With r²SCAN, we obtain for Sc₂SnGe in P2₁/m an energy above the ground-state hull of 40 meV atom⁻¹, an atomization energy per atom of 4.55 eV atom⁻¹, a DOS at the Fermi level of 0.48 per eV per atom, a Sommerfeld parameter γ from the bare DOS at E_F of 4.52 mJ/(mol K²), a volumetric mass density of 5.45 g cm⁻³ and an E_form (SOC) of -0.755 eV atom⁻¹.

Calculations on Cu₆Sn₅:Pt,Bi (1 Pt_Cu per 12 Cu sites, 4 Bi_Sn per 10 Sn sites) with r²SCAN (remark: it fails the test of stability) yield a (V_compound − V_elements)/V_elements of -8.42 %, a formation energy relative to the pure elements of -0.0127 eV/atom and an energy above competing phases of 0.0773 eV/atom.

With r²SCAN, we obtain for Zr₅In₃S in P6₃/mcm an energy above the ground-state hull of 0.0 meV atom⁻¹, an atomization energy per atom of 5.06 eV atom⁻¹, a DOS at the Fermi level of 0.57 per eV per atom, a Sommerfeld parameter γ from the bare DOS at E_F of 12.15 mJ/(mol K²) and a volumetric mass density of 7.17 g cm⁻³.

With r²SCAN, we obtain for CaPdPt in Imma an energy above the ground-state hull of 0.0 meV atom⁻¹, an atomization energy per atom of 4.83 eV atom⁻¹, a DOS at the Fermi level of 0.62 per eV per atom, a Sommerfeld parameter γ from the bare DOS at E_F of 4.38 mJ/(mol K²), a volumetric mass density of 10.11 g cm⁻³ and an E_form (SOC) of -0.862 eV atom⁻¹.

Calculations on Sr₃Pt₂Sn₄ in C2/m with r²SCAN yield an energy above the ground-state hull of 25 meV atom⁻¹, an atomization energy per atom of 4.13 eV atom⁻¹, a DOS at the Fermi level of 0.44 per eV per atom, a Sommerfeld parameter γ from the bare DOS at E_F of 9.36 mJ/(mol K²), a volumetric mass density of 7.48 g cm⁻³ and an E_form (SOC) of -0.808 eV atom⁻¹.

With r²SCAN, we obtain for Ba₂PtAu₃Ge₄ in P-4m2 an energy above the ground-state hull of 55 meV atom⁻¹, an atomization energy per atom of 4.13 eV atom⁻¹, a DOS at the Fermi level of 0.49 per eV per atom, a Sommerfeld parameter γ from the bare DOS at E_F of 11.5 mJ/(mol K²), a volumetric mass density of 10.03 g cm⁻³ and an E_form (SOC) of -0.581 eV atom⁻¹.

Calculations on CaBi2TiO6 in R3 with r²SCAN yield a vibrational entropy at 50 K of 30 J/(mol K), a vibrational entropy at 100 K of 77 J/(mol K), a vibrational entropy at 200 K of 169 J/(mol K), a vibrational entropy at 298 K of 244 J/(mol K), a vibrational entropy at 600 K of 400 J/(mol K) and a vibrational entropy at 1000 K of 523 J/(mol K).

With r2SCAN+U+rVV10, we obtain for RbBaFe₂Cl₈ in C2/m an energy above the ground-state hull of 105 meV atom⁻¹, a DOS at the Fermi level of 0.72 per eV per atom, a Sommerfeld parameter γ from the bare DOS at E_F of 20.5 mJ/(mol K²) and a volumetric mass density of 2.83 g cm⁻³.

Calculations on CsSc₂Zr₁₄Ga₄Si₁₀Sb₂ in Cmmm with r2SCAN, harmonic, at constant volume yield a constant-volume heat capacity at 298 K (r2SCAN, harmonic approximation) of 746 J/(mol K).

With PBEsol+DMFT, we obtain for IrCoGeO6 in P-31m a linear specific heat coefficient γ of 28.710 mJ/(mol K²).

With r2SCAN+rVV10, we obtain for Ca3Te2 in R-3m an energy above the ground-state hull of 101 meV atom⁻¹, an atomization energy per atom of 3.77 eV atom⁻¹, a DOS at the Fermi level of 0.25 per eV per atom, a Sommerfeld parameter γ from the bare DOS at E_F of 2.90 mJ/(mol K²), a volumetric mass density of 3.48 g cm⁻³ and an E_form (SOC) of -1.433 eV atom⁻¹.

With r²SCAN, we obtain for Ca₄Th₃UN₈ in R-3m an energy above the ground-state hull of 38 meV atom⁻¹, an atomization energy per atom of 5.96 eV atom⁻¹, a DOS at the Fermi level of 0.31 per eV per atom, a Sommerfeld parameter γ from the bare DOS at E_F of 11.5 mJ/(mol K²), a volumetric mass density of 7.67 g cm⁻³ and an E_form (SOC) of -1.603 eV atom⁻¹.

Calculations on Hf₂AlB₆ in P6/mmm with r2SCAN, harmonic yield an upper edge divided by lower edge of the lowest-frequency gap in the r2SCAN phonon spectrum (set to 1 without a gap) of 1.13, a r2SCAN-calculated energy of zero-point motion of 90.5 meV atom⁻¹ and a S_vib(298 K, r2SCAN) of 122.4 J/(mol K).

Calculations on Ti₄CoNi₈Al₃ in P4/mmm (at 8 GPa) with PBEsol+DMFT yield a linear specific heat coefficient γ of 84.45 mJ/(mol K²).

Calculations on NbAl in P4/mmm with PBEsol+DMFT yield a linear specific heat coefficient γ of 3.184 mJ/(mol K²).

With r2SCAN+rVV10, we obtain for MnGa₂Te₃S in P1 a constant-volume heat capacity at 50 K of 67.2 J/(mol K), a constant-volume heat capacity at 100 K of 119.0 J/(mol K), a constant-volume heat capacity at 200 K of 155.4 J/(mol K), a constant-volume heat capacity at 298 K of 165.2 J/(mol K), a constant-volume heat capacity at 600 K of 172.2 J/(mol K) and a constant-volume heat capacity at 1000 K of 173.6 J/(mol K).

Calculations on tetragonal YSi₂ with r2SCAN, harmonic yield an upper edge divided by lower edge of the lowest-frequency gap in the r2SCAN phonon spectrum (set to 1 without a gap) of 1, a r2SCAN-calculated energy of zero-point motion of 39.8 meV atom⁻¹ and a S_vib(298 K, r2SCAN) of 87.6 J/(mol K).

With PBEsol+DMFT, we obtain for rutile RuO₂ a linear specific heat coefficient γ of 14.049 mJ/(mol K²). Measurements on RuO2 (P42/mnm) find a Sommerfeld coefficient of 5.13 mJ/(mol K²) (from 1.1 to 10 K, from the heat capacity, on a single crystal).

Calculations on WRu3Al2 in P4/mmm (-1% biaxial strain in the (100) plane) with PBEsol+DMFT yield a linear specific heat coefficient γ of 7.554 mJ/(mol K²).

With r²SCAN, we obtain for olivine-type Mg₂SiSe₄ a constant-volume heat capacity at 50 K of 48.3 J/(mol K), a constant-volume heat capacity at 100 K of 102.2 J/(mol K), a constant-volume heat capacity at 200 K of 145.6 J/(mol K), a constant-volume heat capacity at 298 K of 159.6 J/(mol K), a constant-volume heat capacity at 600 K of 170.8 J/(mol K) and a constant-volume heat capacity at 1000 K of 172.9 J/(mol K).

With r²SCAN, we obtain for NiZnGa in Amm2 an energy above the ground-state hull of 45 meV atom⁻¹, an atomization energy per atom of 3.27 eV atom⁻¹, a DOS at the Fermi level of 0.39 per eV per atom, a Sommerfeld parameter γ from the bare DOS at E_F of 2.73 mJ/(mol K²) and a volumetric mass density of 7.27 g cm⁻³.

Calculations on defect chalcopyrite CdGa₂S₄ with r²SCAN yield a constant-volume heat capacity at 50 K of 44.8 J/(mol K), a constant-volume heat capacity at 100 K of 89.6 J/(mol K), a constant-volume heat capacity at 200 K of 139.3 J/(mol K), a constant-volume heat capacity at 298 K of 156.8 J/(mol K), a constant-volume heat capacity at 600 K of 169.4 J/(mol K) and a constant-volume heat capacity at 1000 K of 172.9 J/(mol K). In experiments on CdGa2S4 (I-4), the heat capacity is 162 J/(mol K) (300 K).

With PBEsol+DMFT, we obtain for TiCr2AlC2 in P63/mmc (+2% uniaxial strain along [0001], other dimensions held) a linear specific heat coefficient γ of 19.092 mJ/(mol K²).

Calculations on Sc₃Co₂Pt in P4/mmm with r²SCAN yield an energy above the ground-state hull of 13 meV atom⁻¹, an atomization energy per atom of 5.20 eV atom⁻¹, a DOS at the Fermi level of 0.34 per eV per atom, a Sommerfeld parameter γ from the bare DOS at E_F of 4.80 mJ/(mol K²), a volumetric mass density of 7.60 g cm⁻³ and an E_form (SOC) of -0.658 eV atom⁻¹.